Computed values

In the lab, YbSe (Fm-3m) shows a band gap of 1.45 eV (upper end of a quoted experimental range).
Task: estimate the r2SCANh result for rock-salt YbSe (Fm-3m).
Answer: computed bandgap 0.3 eV

Task: estimate the r²SCAN result for Sr12Ga6Al (No. 204).
Answer: mean atomic volume 37 Å3/atom

Task: estimate the r²SCAN result for LiCaMgSiN3(11-1) (No. 12) (terminated by CaN over LiMg, from the bulk band edges).
Answer: valence band maximum below the vacuum level 3.2 eV

Task: estimate the r²SCAN result for CaHf4S8 (No. 166).
Answer: g(E_F) 0.31 per eV per atom

Q: What does r²SCAN give for ZrTi2In (No. 123)?
A: The reflectance (λ = 450 nm) is 52 %, the reflectance (λ = 550 nm) is 55 %, the reflectance (λ = 633 nm) is 54 % and the reflectance (λ = 650 nm) is 55 %.

Q: What does r2SCAN+rVV10 with the gap of HSE06, with independent particles give for Li8InGa7Te16 (No. 81) (gap: HSE06, wavelength: 248, period: 100, width: 28, height: 150)?
A: The film refractive index at 248 nm is 2.79 and the optical constant k of the film at 248 nm is 1.59.

Task: estimate the PBEsol result for ordered Mg0.25Cd0.75S (No. 156).
Answer: mean atomic volume 24 Å3/atom

Task: estimate the r2SCAN+U result for NiSnF6 (No. 148).
Answer: maximum spin moment within an atomic sphere 1.76 Bohr magnetons

Task: estimate the r²SCAN result for Ti2Te3 (No. 12).
Answer: magnetic polarization J 0.18 T and spin polarization ratio at the Fermi level 84 %

Q: What does r2SCAN + spin-orbit coupling give for Ir2ZnB2 (No. 139) (remark: The undoped crystal's own electrons and holes change the coefficient by 10 μV/K or more up to 10²¹ per cm³ at 300 K, up to 10²¹ at 600 K and up to 10²¹ at 900 K, and the second set's often at heavier doping and lower temperature too. Those values hang on the overlap, and on giving electrons and holes the same relaxation time. r2SCAN can close a real gap. HSE06 gives these bands no gap)?
A: The undoped electrical conductivity over relaxation time along the a axis at 300 K is 170 ×10¹⁸ per Ω m s, the undoped electrical conductivity over relaxation time along the a axis at 600 K is 190 ×10¹⁸ per Ω m s, the undoped electrical conductivity over relaxation time along the a axis at 900 K is 210 ×10¹⁸ per Ω m s, the intrinsic electrical conductivity in the c direction divided by the relaxation time at 300 K is 22 ×10¹⁸ per Ω m s, the intrinsic electrical conductivity in the c direction divided by the relaxation time at 600 K is 23 ×10¹⁸ per Ω m s and the intrinsic electrical conductivity in the c direction divided by the relaxation time at 900 K is 25 ×10¹⁸ per Ω m s.

Q: What does r2SCAN+rVV10 give for Fm-3m CaTe(100) with a Fm-3m PbS(100) overlayer?
A: The ideal work of separation (W_sep) is 0.437 J/m², the minimum atom–atom distance between film and substrate is 2.88 angstrom and the interface dipole potential is -0.119 eV.

Q: What does r²SCAN give for Pd2AgZn (No. 123)?
A: The out-of-plane (c-axis) ρλ product is 11.68 10⁻¹⁶ Ω m².

Q: What does r2SCAN+rVV10 give for Cs2MgInSb2 (Ibam)?
A: The reflectance dip wavelength is 500 nm and the R at the reflectance dip is 29 %.

Q: What does a dielectric-dependent hybrid + spin-orbit coupling give for the junction between BiAlxSc1−xO3 (x = 0.5) and CaxPb1−xTiO3 (x = 0.5), coherently strained to (001)-oriented LaAlO3 (remark: this method failed a lab check: barrier for electrons)?
A: The CBM of Ca0.5Pb0.5TiO3 relative to BiAl0.5Sc0.5O3 is -0.620 eV.

Experimentally, unstrained Ge (Fd-3m) has a refractive index of 4 (rounded).
Task: estimate the r²SCAN result for 4H-Ge (No. 194) (+3% [11-20]/[1-100] shear strain) (remark: doubtful: the k-mesh, or the interpolation on it, may be too coarse).
Answer: optical reflectivity at a wavelength of 589 nm 45.83 % and index of refraction at 589 nm 4.885

Task: estimate the HSE06 result for the (001) surface of SrIrIn2 (Cmcm) (16.1 Å film).
Answer: work function φ 3.6 eV

Task: estimate the LDA result for VPt2Al (No. 225).
Answer: net magnetic moment μ 0.4 μB/atom

Task: estimate the r²SCAN result for Hf2(PO4)2(SO4) (No. 9).
Answer: elastic constant C44 50.4 GPa, elastic constant C55 48.6 GPa, elastic constant C66 46.0 GPa, elastic constant C15 -2.9 GPa, elastic constant C25 -20.0 GPa and elastic constant C35 -12.4 GPa

Q: What does vdW-DF-cx give for Al3P2As (No. 119) (under biaxial strain of +1% in the (001) plane)?
A: The computed direct gap E_g,dir is 1.820 eV.

Task: estimate the r2SCAN with HSE06 band edges result for Ta-site Na (NaTa) in B-Ta2O5 (No. 15) (at the allowed chemical potentials that minimize its formation energy).
Answer: ΔH_f (E_F = E_VBM + E_g/2) 4.18 eV

Task: estimate the MS1 result for BaPd2P2 (I4/mmm).
Answer: electronic DOS in a window of about ±0.2 eV centered on the Fermi energy 0.629 states/eV per atom

Task: estimate the PBEsol result for TaWV2Ge2 (P4mm) (remark: doubtful: the cell and its end members may not have kept one structure).
Answer: TaVGe–WVGe mixing energy (P4/nmm endmembers as reference) 5.228 meV per atom

Q: What does r2SCAN+U give for MnV(PO4)2F2 (No. 2) (temp. 600 K)?
A: The κ_lat (a axis) is 3.9 W/m-K, the lattice thermal conductivity κ_l in the b direction is 3.6 W/m-K and the κ_L,c is 3.6 W/m-K.

Task: estimate the r²SCAN result for Sr2CrN3 (No. 63).
Answer: minimum Cr–N interatomic distance 1.74 angstrom and minimum Sr–N interatomic distance 2.54 angstrom

Task: estimate the r²SCAN result for ScTiGa (No. 129).
Answer: optical reflectivity at a wavelength of 589 nm 50.00 %, index of refraction at 589 nm 2.357, absorption index k at 589 nm 2.754, index of refraction at 193 nm 2.092 and absorption index k at 193 nm 2.258

Q: What does r2SCAN+rVV10 give for La8As3PTe4 (No. 166)?
A: The average Bader charge of La is 1.59 e, the average Bader charge of As is -1.81 e, the average Bader charge of P is -1.89 e and the average Bader charge of Te is -1.35 e.

Q: What does a fit to the RPA's screening (on r2SCAN's bands) give for pseudobrookite-type Sc2TiO5?
A: The inverse screening radius is 1.38 Å⁻¹.

Q: What does r²SCAN give for the Fe 2p core level of CaFeSi2O6 (C2/c) (reference: LaFePO, in space group 129)?
A: The core-level shift in the initial-state approximation is 0.38 eV.

Task: estimate the r²SCAN result for Mg3Y6Cu2Ni (Cmmm) (+1% biaxial strain in the (010) plane).
Answer: electronic DOS in a window of about ±0.4 eV centered on the Fermi energy 0.702 states/eV per atom, strain-induced change in total energy 1.094 meV per atom and mean biaxial stress (tension positive) 0.773 GPa

Task: estimate the r²SCAN result for YZrAs2 (P4/mmm).
Answer: V_zz(Y) 0.46 ×10²¹ V/m², yttrium electric field gradient (EFG) asymmetry parameter 0.00, V_zz(Zr) -1.47 ×10²¹ V/m², zirconium electric field gradient (EFG) asymmetry parameter 0.00, absolute value of eQV_zz/h at the zirconium nucleus 6.26 MHz and highest zero-field quadrupole resonance frequency of the Zr nuclei 1.88 MHz

Task: estimate the r²SCAN result for Ca3MgSn (No. 63).
Answer: (ρλ)_max (worst transport axis) 54.7 ×10⁻¹⁶ Ω m²

Q: What does r2SCAN+rVV10 give for Y5Sb4Se (No. 71)?
A: The volume-specific absorption cross-section σ_abs/V of a small sphere in H₂O (400–700 nm) is 12 μm²/μm³ and the volume-specific absorption cross-section σ_abs/V of a small sphere in H₂O (700–1350 nm) is 4.7 μm²/μm³.